DFT results

Calculations on a substitutional Si impurity at the Al site in Ba₃Al(BO₃)₃ in R3̄ (3b (0, 0, 0.5)) with r²SCAN with HSE06 band edges yield a unpaired electrons (charge +1) of 0.00, a unpaired electrons (charge 0) of 1 and a unpaired electrons (charge -1) of 0.00. Calculations on the ScAl₂ (101̄0) surface in P6₃/mmc (13.8 Å thick layer) with PET-MAD-S 1.6 (machine-learned potential) yield a surface energy of 1.41 J/m². Calculations on LiCoMnO4 in Imma with r²SCAN+U yield an electron mass (along b) of 0.97 m_e, an electron mass (along a) of 1.6 m_e and an electron mass (along c) of 8.2 m_e. Calculations on an interstitial H atom in SiSeS in C2/m with r²SCAN+rVV10 with HSE06 band edges yield a zero phonon line (electron capture at charge 0) of 1.83 eV and a relaxation energy (electron capture at charge 0) of 1.87 eV. Calculations on AlNi in C2/m (+3% isotropic strain within the (001) plane) with MEAM (force field) (remark: doubtful: it relaxed to a cell whose proportions differ from the given one's by over 8%) yield an energy relative to the unstrained cell of 17.44 meV/atom and a mean in-plane stress, positive in tension of 6.679 GPa. With r2SCAN, we obtain for Sc4NiGa in C2/c a states at the Fermi level per eV per atom of its element (Sc 3d) of 0.94, a states at the Fermi level per eV per atom of its element (Ni 3d) of 0.30, a states at the Fermi level per eV per atom of its element (Ga 4s) of 0.028 and a states at the Fermi level per eV per atom of its element (Ga 4p) of 0.34. With r2SCAN, we obtain for scheelite-type LuVO4 in I41/a a highest mode slope of 3.3 cm-1/GPa, a highest mode Gruneisen parameter of 0.65, a least Gruneisen parameter of modes from 50 cm-1 of -0.43 and a bulk modulus of 165 GPa. When LuVO4 (I41/amd) is measured, the bulk modulus is 147 GPa (powder, high-pressure X-ray diffraction in methanol-ethanol). With r²SCAN+U, we obtain for K₃Cr(OH)₆ in R3̄c a shear modulus of 16.2 GPa, a Young's modulus of 41.6 GPa, a Poisson ratio of 0.28, a density of 2.49 g/cm³, a hydrostatic bulk modulus of 31.6 GPa and a universal anisotropy index of 0.36. With r²SCAN+rVV10, we obtain for Cs₄RhO₄ in I4/m a mean electron effective mass of 14.00 electron masses. With rVV10, we obtain for C4H7I2NS2 in Cc (at 5 GPa) (remark: without LO-TO splitting) a highest zone-center phonon frequency of 3151 cm⁻¹. With r²SCAN+rVV10, we obtain for a cubic calcium (111)/hexagonal Ti₂GaC (0001) stack a work of separation of 2.19 J/m², a shortest distance across of 2.98 Å and a contact potential of -1.57 eV. Calculations on Ca4GaSn3 in Pmm2 with r2SCAN yield an absorption of a small sphere in water (400 to 700 nm) of 13 μm²/μm³ and an absorption of a small sphere in water (700 to 1350 nm) of 5.6 μm²/μm³. With r²SCAN+rVV10 and r²SCAN, we obtain for ordered GeTe₀.₇₅Se₀.₂₅ in R3m a largest longitudinal e of 2.73 C/m², a largest longitudinal d of 87.6 pC/N, a largest shear d of 171 pC/N, a size of hydrostatic d of 37.0 pC/N, a largest longitudinal g of 129 mV m/N and a largest thickness coupling k2 of 19.5 %. With r2SCAN, we obtain for Si3Ge2Sn in P3m1 (remark: without LO-TO splitting) a highest zone-center phonon frequency of 474 cm⁻¹. With r2SCAN, we obtain for CaBiO₃ in R3 a powder d of 11.7 pm/V, a largest d with pump and harmonic polarised alike of 17.6 pm/V and a Miller ratio of 0.229 pm/V. Calculations on Ba4Ta2WO12 in R3m with r2SCAN yield a refractive indices for light polarised (across c) of 2.143 and a refractive indices for light polarised (along c) of 2.032. With r2SCAN, we obtain for K3Al(PO4)2 in C2/m a nearest neighbours (P–O) of 1.52 Å, a nearest neighbours (Al–O) of 1.91 Å and a nearest neighbours (K–O) of 2.63 Å. With PET-OMat-S (machine-learned potential), we obtain for ordered Al₀.₂Ga₀.₈As in R3m an elastic Debye temperature of 328.6 K. Calculations on p-type carriers in AgGa(SO₄)₂ in C2/m with r²SCAN + SOC (remark: The holes are so heavy that they may hop rather than move in bands, which the calculation assumes) yield a highest power factor over relaxation time (300 K) of 12 ×10¹⁰ W/(m K² s), a highest power factor over relaxation time (600 K) of 10 ×10¹⁰ W/(m K² s) and a highest power factor over relaxation time (900 K) of 9.1 ×10¹⁰ W/(m K² s). Calculations on EuHfO₃Cl in C2/m with HSE06 yield a calculated least direct gap of 3.14 eV. Calculations on LiCa₄Ni₃N₄ in Pccm (double counting: fixed, bands: r2scan, kelvin: 600) with r²SCAN+DMFT at 600 K with a fixed double counting yield a magnetic ions' share of the states at the poorer edge of the gap by DMFT, taken as 0 if there is no gap or a wide band sets it of 0.00 %. With r2SCAN, we obtain for Rb₃LaSb₂O₈ in P3̄m1 a field gradient Vzz (La) of -3.39 ×10²¹ V/m², a field gradient's asymmetry (La) of 0.00, a quadrupole coupling size (La) of 16.9 MHz, a highest NQR line (La) of 3.62 MHz, a field gradient Vzz (Sb) of -13.0 ×10²¹ V/m² and a field gradient's asymmetry (Sb) of 0.00. Calculations on Cs₂NpO₂F₄ in C2/m with r2SCAN yield a distance to the next valence band of its spin of 1.49 eV and a distance to the valence top of the other spin of 1.02 eV. Calculations on CdCN₂ in R3̄m with PBEsol yield a lowest optical phonon at the zone centre (negative if imaginary) of 189.3 cm⁻¹, a mean electronic relative permittivity of 4.618, a long-wavelength refractive index (mean over directions) of 2.149 and a birefringence (extraordinary less ordinary index) of 0.739.